DFT results

We ran r2SCAN on Sr2Au3Zn6 (P-62m) and found that its energy above hull (E_hull) is 51 meV atom⁻¹, its E_coh is 2.48 eV per atom, its DOS at the Fermi level is 0.39 per eV per atom, its γ_bare is 10.0 mJ/(mol K²), its theoretical density is 8.51 g cm⁻³ and its ΔEf with SOC is -0.429 eV per atom.
We ran first-order quasi-harmonic phonons in HSE06 (with r2SCAN's k-mesh correction) on chalcopyrite silver aluminum selenide (AgAlSe2) (I-42d, no. 122) and found that its αL (directional avg., 300 K, HSE06) is 7.6 10⁻⁶/K, its HSE06 mean CLTE, 300 K to 1000 K is 8.3 10⁻⁶/K, its average Grüneisen parameter at 300 K (HSE06) is 0.82, its rate of pressure rise with temperature at constant volume (HSE06, 300 K) is 1.27 MPa/K, its HSE06 bulk modulus (Reuss average) at 300 K is 54.0 GPa and its specific heat at constant pressure at 300 K calculated with HSE06 is 93.2 J/(mol K).
We ran r2SCAN, harmonic on stannite Cu2CdSnTe4 and found that its r2SCAN vibrational entropy at 298 K is 352.0 J/(mol K), its highest Γ-point phonon frequency without LO-TO splitting (r2SCAN) is 187 cm-1, its r2SCAN imaginary soft-mode frequency (most negative value, 0 if none) is 0 cm-1, its min ω_opt(Γ) (r2SCAN, < 0 if imaginary) is 44 cm-1, its mean phonon wavenumber at the r²SCAN level is 112 cm-1 and its zero-point energy (r2SCAN) is 20.9 meV atom⁻¹. Measurements on Cu2CdSnTe4 (I-42m) find a highest zone-centre phonon of 196 cm⁻¹ (powder, Raman).
We ran PBEsol+DMFT on trigonal VTa3CN3 (P3m1, no. 156) and found that its Sommerfeld constant is 8.160 mJ/(mol K²).
When Mn4Ni15Ge (P4/mmm) is calculated with r2SCAN, the energy above hull (E_hull) is 3 meV atom⁻¹, the E_coh is 4.54 eV per atom, the DOS at the Fermi level is 0.46 per eV per atom, the γ_bare is 21.8 mJ/(mol K²) and the theoretical density is 8.73 g cm⁻³.
We ran r2SCAN, harmonic on MgRe2Al (P4mm) and found that its ratio of the frequencies just above and just below the lowest phonon gap in r2SCAN (1 for a gapless spectrum) is 1, its zero-point energy (r2SCAN) is 42.5 meV atom⁻¹ and its r2SCAN vibrational entropy at 298 K is 105.2 J/(mol K).
We ran r2SCAN on Ba3ZrIr2O9 (P63/mmc) and found that its energy above hull (E_hull) is 0.0 meV atom⁻¹, its E_coh is 5.89 eV per atom, its DOS at the Fermi level is 0.05 per eV per atom, its γ_bare is 2.0 mJ/(mol K²), its theoretical density is 8.19 g cm⁻³ and its ΔEf with SOC is -2.464 eV per atom.
We ran r2SCAN+rVV10, harmonic on tetragonal Hg3ZnTe4 (I-42m, no. 121) and found that its ratio of the frequencies just above and just below the lowest phonon gap in r2SCAN (1 for a gapless spectrum) is 1.12, its zero-point energy (r2SCAN) is 17.6 meV atom⁻¹ and its r2SCAN vibrational entropy at 298 K is 406.4 J/(mol K).
We ran r2SCAN on FeGe2 (I4/mcm) and found that its isochoric molar heat capacity at 50 K is 17.4 J/(mol K), its isochoric molar heat capacity at 100 K is 45.6 J/(mol K), its isochoric molar heat capacity at 200 K is 65.1 J/(mol K), its isochoric molar heat capacity at 298 K is 70.2 J/(mol K), its isochoric molar heat capacity at 600 K is 73.5 J/(mol K) and its isochoric molar heat capacity at 1000 K is 74.4 J/(mol K).
We ran r2SCAN+rVV10 on tetragonal Tl4CdI6 (P4/mnc, no. 128) and found that its entropy of lattice vibrations at 50 K is 199 J/(mol K), its entropy of lattice vibrations at 100 K is 364 J/(mol K), its entropy of lattice vibrations at 200 K is 548 J/(mol K), its entropy of lattice vibrations at 298 K is 656 J/(mol K), its entropy of lattice vibrations at 600 K is 847 J/(mol K) and its entropy of lattice vibrations at 1000 K is 987 J/(mol K).
When tetragonal TaRh (P4/nmm, no. 129) is calculated with PBEsol+DMFT, the Sommerfeld constant is 4.254 mJ/(mol K²).
When hexagonal Sc3TaN4 (P63/mmc, no. 194) is calculated with a learned potential, harmonic, on a structure that the potential relaxed and DFT didn't, the MLIP ratio of the top to the bottom of the first phonon gap (1 if gapless) is 1, the EZP (ML potential) is 76.0 meV atom⁻¹ and the S_vib (298 K, MLIP) is 116.0 J/(mol K).
We ran PBEsol+DMFT on monoclinic NiVO4 (P2/c, no. 13) (pressurized to 1.5 GPa) and found that its Sommerfeld constant is 30.942 mJ/(mol K²).
We ran r2SCAN on rhombohedral SrSc3(BO3)4 (R32, no. 155) and found that its energy above hull (E_hull) is 40 meV atom⁻¹, its E_coh is 6.74 eV per atom, its DOS at the Fermi level is 0.33 per eV per atom, its γ_bare is 15.6 mJ/(mol K²) and its theoretical density is 3.36 g cm⁻³.
We ran r2SCAN+U on orthorhombic Ca2AlCrO5 (Ima2, no. 46) and found that its isochoric molar heat capacity at 50 K is 15.3 J/(mol K), its isochoric molar heat capacity at 100 K is 60.3 J/(mol K), its isochoric molar heat capacity at 200 K is 130.5 J/(mol K), its isochoric molar heat capacity at 298 K is 167.4 J/(mol K), its isochoric molar heat capacity at 600 K is 206.1 J/(mol K) and its isochoric molar heat capacity at 1000 K is 217.8 J/(mol K).
We ran PBEsol+DMFT on rhombohedral BaSrRhGe (R3m, no. 160) and found that its Sommerfeld constant is 14.556 mJ/(mol K²).
We ran PBEsol+DMFT on the (10-10) surface of hexagonal Ti3Ir2Zn3 (P-62m, no. 189) (6.0 Å slab) and found that its Sommerfeld constant is 11.280 mJ/(mol K²).
We ran r2SCAN on Tb3Cu4Sn4 (Immm) (remark: 4f levels left out) and found that its energy above hull (E_hull) is 0.0 meV atom⁻¹, its DOS at the Fermi level is 0.19 per eV per atom, its γ_bare is 5.0 mJ/(mol K²), its theoretical density is 8.84 g cm⁻³ and its ΔEf with SOC is -0.577 eV per atom.
We ran r2SCAN+rVV10 on orthorhombic NaUZrSe4 (Imma, no. 74) and found that its energy above hull (E_hull) is 66 meV atom⁻¹, its E_coh is 4.94 eV per atom, its DOS at the Fermi level is 0.25 per eV per atom, its γ_bare is 4.13 mJ/(mol K²), its theoretical density is 5.56 g cm⁻³ and its ΔEf with SOC is -1.509 eV per atom.
When monoclinic Tb2CoGe2 (C2/m, no. 12) is calculated with r2SCAN, the energy above hull (E_hull) is 26 meV atom⁻¹, the DOS at the Fermi level is 0.47 per eV per atom, the γ_bare is 5.60 mJ/(mol K²), the theoretical density is 8.69 g cm⁻³ and the total magnetic moment without the 4f contribution is 0.00 μB per formula unit.
When orthorhombic Mn3Ni4Ge4 (Immm, no. 71) is calculated with r2SCAN, the energy above hull (E_hull) is 65 meV atom⁻¹, the E_coh is 4.24 eV per atom, the DOS at the Fermi level is 0.44 per eV per atom, the γ_bare is 11.6 mJ/(mol K²) and the theoretical density is 7.59 g cm⁻³.
When RbIrWO6 (Imma) is calculated with r2SCAN, the energy above hull (E_hull) is 55 meV atom⁻¹, the E_coh is 5.38 eV per atom, the DOS at the Fermi level is 0.21 per eV per atom, the γ_bare is 4.50 mJ/(mol K²), the theoretical density is 7.01 g cm⁻³ and the ΔEf with SOC is -1.737 eV per atom.
When orthorhombic GaAl2As3 (C222, no. 21) is calculated with PET-OMAD-S (machine-learned potential), the lowest zone-centre optic mode frequency (negative when imaginary) is 73.61 cm-1, the mean linear thermal expansivity at 300 K is 4.501 10⁻⁶/K, the macroscopic Grüneisen parameter at 300 K is 0.543, the Cp(300 K) is 135.60 J/(mol K) and the 298.15 K entropy is 179.94 J/(mol K).
When Pd3CuZn (Cmcm) is calculated with PBEsol+DMFT, the Sommerfeld constant is 4.425 mJ/(mol K²).